{"formula": "CaAu", "sg": "Cmcm", "xc": "r²SCAN", "elastic constant C44 [GPa]": 26.5, "elastic constant C55 [GPa]": 26.9, "elastic constant C66 [GPa]": 18.8}
{"formula": "Pd12In3Sn", "sg": "P4/mmm, #123", "xc": "r²SCAN", "real dielectric function ε1(633 nm)": -13, "ε2 at 633 nm": 29}
{"formula": "PbAlRuO6", "sg": "P-31c, #163", "xc": "r²SCAN", "Ru-projected spin moment magnitude from a calculation with spin-orbit coupling [μB]": 1.44}
{"formula": "ordered Sc0.2Ga0.8N", "sg": "Pmn21, #31", "case": "spin-paired calculation", "xc": "r²SCAN", "D_calc [g/cm^3]": 5.68, "atomisation energy per atom [eV/atom]": 4.85}
{"formula": "Ni3TeO6-type ScSbMn2O6", "xc": "GGA-PBEsol", "remark": "not the ground state", "softest optical mode frequency at q = 0 (negative if unstable) [1/cm]": 124.6}
{"formula": "Na2MoO4", "sg": "Fd-3m, #227", "xc": "r²SCAN", "O quadrupolar asymmetry parameter ηQ": 0.00, "magnitude of CQ(O) [MHz]": 1.58, "O NQR frequency ν_NQR (highest line) [MHz]": 0.473}
{"formula": "Lu2Ta5V3Fe20", "sg": "I-4m2, #119", "xc": "GGA-PBEsol", "atomic volume [A^3/atom]": 13}
{"formula": "Zr2As2TeS", "sg": "Imm2, #44", "xc": "r²SCAN", "atomic volume [A^3/atom]": 21}
{"formula": "Zn2SnSiN4", "sg": "Pmn21", "case": "N vacancy, site 2a at 0 0.68 0.33", "xc": "r2SCAN with HSE06 band edges", "(+2/+1) level relative to the valence band maximum [eV]": 0.20, "(+2/+1) level's depth below the conduction band minimum [eV]": 2.35, "(+1/0) level relative to the valence band maximum [eV]": 2.52, "donor ionization energy (+1/0) [eV]": 0.03}
{"formula": "La3CuGeS7", "sg": "P63, #173", "case": "Al(Ge) defect", "xc": "r2SCAN with HSE06 band edges", "remark": "further charges may be stable", "unpaired electron count at charge 0": 1, "unpaired electron count at charge -1": 0.00}
{"formula": "Ag2ZnGa3", "sg": "Pmm2, #25", "xc": "r²SCAN", "Ga 4p orbital occupancy per atom": 2.3, "occupied Ga 4p band centre relative to EF [eV]": -3.91}
{"formula": "AgCu4(AsO4)3", "sg": "C2/c, #15", "xc": "r2SCAN+U", "EFG tensor eigenvalue Vzz for Ag [×10²¹ V/m²]": -4.75, "Ag quadrupolar asymmetry parameter ηQ": 0.60}
{"formula": "Hg0.6875Mg0.3125Te/CdTe on Hg0.6875Mg0.3125Te(001)", "xc": "HSE06 + SOC", "CBO (CdTe − Hg0.6875Mg0.3125Te) [eV]": 0.580, "VBO (Hg0.6875Mg0.3125Te − CdTe) [eV]": 0.153, "computed Eg(Hg0.6875Mg0.3125Te) [eV]": 0.538, "computed Eg(CdTe) [eV]": 1.270}
{"formula": "TbAgGa2(010)", "sg": "Pnma, #62", "xc": "r²SCAN", "E_vac − EF [eV]": 4.1}
{"formula": "C18H28N2O9", "sg": "C2, #5", "xc": "r2SCAN+rVV10", "ΔEf [eV/atom]": -0.4}
{"formula": "Ca6Zn16N", "sg": "Im-3m", "xc": "r²SCAN", "shear modulus μ [GPa]": 30.4, "tensile modulus [GPa]": 78.8, "Poisson's coefficient ν": 0.30, "D_calc [g/cm^3]": 5.28, "bulk modulus B [GPa]": 64.8, "universal elastic anisotropy index": 1.7}
{"formula": "WSi5C6", "sg": "C222, #21", "xc": "BLYP", "remark": "doubtful: it includes the strain energy of another functional's geometry", "ΔEf [eV/atom]": 0.1}
{"formula": "K2CuF4", "sg": "I4/mmm, #139", "xc": "r2SCAN+U", "average volume of potassium atoms by Bader partitioning [Å3]": 19.1, "average volume of copper atoms by Bader partitioning [Å3]": 8.4, "average volume of fluorine atoms by Bader partitioning [Å3]": 14.9}
{"formula": "VCr2Mn", "sg": "Immm, #71", "xc": "r2SCAN + SOC", "orbital magnetic moment of vanadium with spins along c [μB]": -0.021, "V orbital magnetic moment (spin quantization axis along a) [μB]": -0.018}
{"formula": "MnVS4", "sg": "C2/m", "xc": "HSE", "computed bandgap Eg for a single spin orientation [eV]": 1.24}
{"formula": "Sr6Sc2Al4O15", "sg": "C2, #5", "xc": "r²SCAN", "bulk modulus B [GPa]": 116}
{"formula": "CdP2", "sg": "Pna21", "case": "S on P's site, site 4a at 0.01 0.73 0.15", "xc": "r2SCAN with HSE06 band edges", "(+1/0) level relative to the valence band maximum [eV]": 1.41, "donor ionization energy (+1/0) [eV]": 0.70, "acceptor ionization energy (0/−1) [eV]": 1.48, "(0/−1) level's depth below the conduction band minimum [eV]": 0.63}
{"formula": "C20H14N2O8", "sg": "P-1, #2", "case": "pressurized to 4 GPa", "observed": "C20H14N2O8 (P-1) at ambient pressure: volume = 9.84 Å³/atom (296 K, diffraction)", "xc": "LDA", "atomic volume [A^3/atom]": 8}
{"formula": "Rh4Ir2Pt3", "sg": "C2/m, #12", "xc": "r²SCAN", "Ir–Ir nearest-neighbor distance [Å]": 2.68, "Rh–Ir nearest-neighbor distance [Å]": 2.69, "Ir–Pt nearest-neighbor distance [Å]": 2.70, "Rh–Pt nearest-neighbor distance [Å]": 2.71}
{"formula": "CoAuSe4", "sg": "P2/m", "xc": "r²SCAN", "total DOS at the Fermi energy calculated with SOC [per eV per atom]": 0.06}
{"formula": "Li2SrSiO4", "sg": "I-42m, #121", "xc": "GW (G0W0 from HSE06)", "computed E_gap [eV]": 8.4}
{"formula": "SrLaAu2P2", "sg": "P-3m1, #164", "xc": "GGA-PBEsol", "softest optical mode frequency at q = 0 (negative if unstable) [1/cm]": 62.01}
{"formula": "Co4Al5Si", "sg": "C2/m, #12", "xc": "r²SCAN", "elastic constant C44 [GPa]": 77.5, "elastic constant C55 [GPa]": 97.5, "elastic constant C66 [GPa]": 70.3, "elastic constant C15 [GPa]": 9.1, "elastic constant C25 [GPa]": 3.5, "elastic constant C35 [GPa]": 0.9}
{"formula": "Sr6YMn(BO3)6", "sg": "P-1", "xc": "r2SCAN+U", "n-type DOS effective mass [m_0]": 10, "CB effective density of states at 300 K [cm^-3]": 8.3e+20, "energy offset of the next same-spin conduction band [eV]": 3.40, "energy separation to the opposite-spin conduction band minimum [eV]": 2.03, "effective mass of a hole (m*h) [m_0]": 16, "hole density-of-states effective mass [m_0]": 6.3}
{"formula": "HfSe3(10-1)", "sg": "P21/m, #11", "case": "Se termination above 2 Se", "xc": "r2SCAN+rVV10", "isotropic part of the surface stress tensor (positive for tension) [N/m]": 0.2}
{"formula": "K2Ta4O11", "sg": "R-3c, #167", "xc": "r²SCAN", "remark": "without LO-TO splitting", "highest phonon wavenumber at q = 0 (without LO–TO splitting) [1/cm]": 900}
{"formula": "MgCdZn2O4", "sg": "Pmn21", "case": "temperature: 300", "xc": "r²SCAN", "r2SCAN BTE lattice thermal conductivity along c at 300 K [W/m-K]": 13.01}